Crystal	Space group	Functional	Result	measured
anglesite (PbSO4)	#62	r2SCANh	lattice parameter along the a axis 8.446 angstrom; b 5.412 angstrom; lattice constant c 6.973 angstrom	a = 8.48 Å (synchrotron powder XRD, on the paper's own axes)
GaY3Se2	#71	PET-MAD-S 1.6 (machine-learned potential)	lowest q = 0 optical phonon frequency ν_opt (minus sign if imaginary) 92.18 cm-1	-